Simulation summary

Calculations on cubic strontium silver cobalt oxide SrAg₃Co₄O₁₂ [Im-3, #204] with r²SCAN yield a mean local plus induced spin moment per Co atom of 1.74 Bohr magnetons.
Calculations on orthorhombic Sr-Au-Sn compound Sr₃Au₄Sn₄ [Immm, #71] with r²SCAN yield a volume of 26.8 A^3/atom.
Calculations on tetragonal CeCoHP [P4/nmm, #129] with r²SCAN yield an imaginary part of the interband dielectric function at 0.5 eV of 20, an imaginary part of the interband dielectric function at 0.75 eV of 20, an imaginary part of the interband dielectric function at 1 eV of 15, an imaginary part of the interband dielectric function at 1.25 eV of 21, an imaginary part of the interband dielectric function at 1.5 eV of 21 and an imaginary part of the interband dielectric function at 2 eV of 21.
Calculations on a cubic BeTe (110)/rhombohedral KLaS₂ (10-14) stack with r2SCAN+rVV10 with HSE06 band edges yield a valence band discontinuity ΔE_v (positive if higher in BeTe) of 0.88 eV and a conduction band discontinuity ΔE_c (positive if higher in BeTe) of -0.18 eV.
Calculations on triclinic C₃₂H₂₆Mn₂N₄O₁₀ [P-1, #2] with r2SCAN+rVV10 yield a shear elastic modulus of 5.8 GPa, a Young's modulus (Y) of 15.8 GPa, a lateral contraction ratio ν of 0.37, a ρ_calc of 1.77 g/cm3, a bulk modulus (K) of 18.9 GPa and a universal anisotropy of 7.2.
With r²SCAN, we obtain for Hf2V3Pt [R-3m] a DOS at the Fermi level of 0.81 per eV per atom.
Calculations on CsYHgBr6 [P312] with GW (G0W0@PBE) yield a calculated band-gap energy of 3.97 eV.
With r2SCAN + spin-orbit coupling, we obtain for electron carriers in monoclinic Ba₂O₈Si₃ [P2₁, #4] a S at carrier concentration 1e+18 cm⁻³ and T = 300 K of -397 μV K⁻¹, a S at carrier concentration 1e+19 cm⁻³ and T = 300 K of -207 μV K⁻¹ and a S at carrier concentration 1e+20 cm⁻³ and T = 300 K of -69 μV K⁻¹.
With PET-OMat-S (machine-learned potential), we obtain for tetragonal Y-Cu-Ni-In compound YCu₂Ni₂In [P-4m2, #115] (superlattice with 2/2 periodicity) a volume of 15.1 A^3/atom.
Calculations on Li5VO4 [P-1] with r2SCAN+U yield a principal component of the electric field gradient at the vanadium site of -5.22 ×10²¹ V/m², a (V_xx − V_yy)/V_zz at the V site of 0.96, an unsigned quadrupole coupling constant (QCC) of V of 6.57 MHz and a highest V NQR frequency of 1.27 MHz.
Calculations on rhombohedral calcium indium telluride Ca₄In₂Te₅ [R-3m, #166] with r²SCAN yield a formation energy of -1.46 eV/atom.
Calculations on triclinic Ge₂Lu₂O₇ [P-1, #2] with r²SCAN yield a CBM effective mass of 0.40 m_0.
Calculations on rhombohedral calcium antimonide CaSb [R3m, #160] with PET-OMAD-S (machine-learned potential) yield a formation energy of -0.85 eV/atom.
Calculations on RbSm2CuSe4 [Cmcm] with r2SCAN+rVV10 yield a minimum copper–selenium bond distance d_min of 2.45 Å, a minimum samarium–selenium bond distance d_min of 2.86 Å and a minimum rubidium–selenium bond distance d_min of 3.30 Å.
Calculations on BiMn2O5 [Pbam] (temperature: 300) with r2SCAN+U (remark: without scattering by spins) yield a maximum directional κ_L at 300 K from the r2SCAN+U phonon Boltzmann transport equation of 6.30 W/(m K), an average lattice thermal conductivity of the isotopically pure crystal at 300 K (BTE, r2SCAN+U) of 5.57 W/(m K), an a-axis lattice thermal conductivity κ_lat at 300 K (r2SCAN+U, phonon BTE) of 4.67 W/(m K), a b-axis κ_L at 300 K from the phonon BTE with r2SCAN+U of 5.64 W/(m K) and a c-axis lattice thermal conductivity at 300 K from the Boltzmann transport equation with r2SCAN+U of 6.30 W/(m K).
Calculations on orthorhombic FrH₃Si [Pnma, #62] with r²SCAN yield an average Fr Bader charge of 0.83 e, an average Si Bader charge of 1.36 e and an average H Bader charge of -0.73 e.
With r2SCAN + spin-orbit coupling, we obtain for holes in NaBS2O8 [P2/c] (remark: The holes are so heavy that they may hop rather than move in bands, which the calculation assumes) a (S²σ/τ)_max at T = 300 K of 4.9 ×10¹⁰ W/(m K² s), a (S²σ/τ)_max at T = 600 K of 6.9 ×10¹⁰ W/(m K² s) and a (S²σ/τ)_max at T = 900 K of 7.6 ×10¹⁰ W/(m K² s).
With r2SCAN + spin-orbit coupling, we obtain for electron carriers in rhombohedral mercury phosphide HgP₂ [R3m, #160] (remark: The undoped crystal's own electrons and holes change the coefficient by 10 μV/K or more up to 10¹⁸ per cm³ at 600 K and up to 10¹⁹ at 900 K, and the second set's often at heavier doping and lower temperature too. Those values hang on the gap, and on giving electrons and holes the same relaxation time. r2SCAN usually makes a gap too narrow. HSE06 gives these bands a gap of 0.66 eV) a S at carrier concentration 1e+18 cm⁻³ and T = 900 K of -164 μV K⁻¹, a S at carrier concentration 1e+19 cm⁻³ and T = 900 K of -335 μV K⁻¹, a S at carrier concentration 1e+20 cm⁻³ and T = 900 K of -273 μV K⁻¹ and a S at carrier concentration 1e+21 cm⁻³ and T = 900 K of -112 μV K⁻¹.
Calculations on orthorhombic F₂IO₂Rb [Pca2₁, #29] with r²SCAN yield a constant-volume specific heat capacity at 298 K of 0.447 kJ/(kg K).
With HSE06, we obtain for AuI [P42/ncm] a calculated band-gap energy of 2.20 eV.
Calculations on the monoclinic molybdenum technetium silicide MoTc₄Si₃(1 1 -2) surface [C2/m, #12] with r²SCAN yield a work function of 4.72 eV.
Calculations on BaSbO3 [R-3] (-2.25% biaxial strain in the (11-20) plane) with SevenNet-0 (machine-learned potential) (remark: without LO-TO splitting) yield an ω_max(Γ) of 466 1/cm. As measured, unstrained BaSbO3 (breathing-distorted cubic perovskite, Fm-3m) has a highest zone-centre phonon of 672 cm⁻¹ (powder, Raman scattering).
Calculations on orthorhombic N₂OSi₂ [Cmc2₁, #36] with HSE06 (remark: without LO-TO splitting) yield an ω_max(Γ) of 1089 1/cm.
With r2SCAN+U, we obtain for tetragonal magnesium indium chromium fluoride MgIn₂CrF₆ [I4/mmm, #139] a calculated band-gap energy of 1.03 eV.
Calculations on the cubic Cd₄OSe₃(2 2 1) surface [P-43m, #215] with r²SCAN yield a surface formation energy of 0.43 J/m².
With r2SCAN+rVV10, we obtain for SrCd2Sb2 [P-3m1] a root-mean-square displacement of Sr along one axis at 298 K of 0.118 Å, a root-mean-square displacement of Cd along one axis at 298 K of 0.130 Å and a root-mean-square displacement of Sb along one axis at 298 K of 0.112 Å.
Calculations on tetragonal Sc-Zr-Co-Zn compound ScZrCoZn [P4mm, #99] ([001]–[100] shear strain: +3%) with WC yield a magnetic moment per atom of 0.14 μB per atom.
With r²SCAN, we obtain for monoclinic strontium tin silicide Sr₈Sn₂Si [C2/m, #12] a formation energy of -0.44 eV/atom.
With r2SCAN+U, we obtain for ZnTi2(PO4)3 [R-3c] a bulk modulus B_0 of 145 GPa.
Calculations on Ba3CaPdO6 [R-3c] (at 600 K) with r²SCAN yield a phonon thermal conductivity along the a axis of 2.2 W/(m K), a lattice thermal conductivity along the b axis of 2.2 W/(m K) and a κ_lat (c axis) of 3.6 W/(m K).
With HSE06+D3, we obtain for a sheet of GaAlSeS [P-3m1] (1 layer) an energy of cleavage of 0.19 J/m².
With r2SCAN+U, we obtain for monoclinic CoFeGe₂O₆ [C2/c, #15] a root-mean-square displacement of Co along one axis at 0 K of 0.042 Å, a root-mean-square displacement of Fe along one axis at 0 K of 0.041 Å, a root-mean-square displacement of Ge along one axis at 0 K of 0.035 Å and a root-mean-square displacement of O along one axis at 0 K of 0.055 Å.